How well do first-principles methods describe ZnWO4 (P2/c)?

Density. Calculations give 7.99 g/cm³ with r²SCAN+U+rVV10, 8.03 g/cm³ with HSE06+D3, 7.61 g/cm³ with B3LYP, 7.96 g/cm³ with r²SCANh, 8.08 g/cm³ with HSEsol, 7.603 g/cm³ with rVV10, 8 g/cm³ with r²SCAN+rVV10, 7.98 g/cm³ with r²SCAN+D4, 7.579 g/cm³ with PBE, 7.91 g/cm³ with r²SCAN, 7.812 g/cm³ with HSE06, 7.905 g/cm³ with PBEsol and 7.91 g/cm³ with r²SCAN+U. Experiment gives 7.87 g/cm³, 7.8 g/cm³ (experimental density) and 7.872 g/cm³ (wolframite, 298 K, X-ray diffraction).

Heat capacity at 300 K. Calculations give 113.4 J/(K mol ZnWO4) with r²SCAN and 112.2 J/(K mol ZnWO4) with a learned potential, quasi-harmonic to first order, at constant pressure, without any electrons' part, on a structure that the potential relaxed and DFT didn't. Measurements give 29.03 cal/(mol K) (heat capacity, 298 K), 109.9 J/(mol K) (heat capacity, 301 K, adiabatic calorimetry), 125.5 J/(mol K) (heat capacity, 298 K) and 30 cal/(mol K) (heat capacity, 298 K).

Thermal expansion at 300 K. Calculations give 7.6 10⁻⁶/K with a learned potential, quasi-harmonic to first order, on a structure that the potential relaxed and DFT didn't and 8.7 10⁻⁶/K with r²SCAN. Experiment gives 8 10⁻⁶/K (powder, along a, 300 K, synchrotron and neutron diffraction).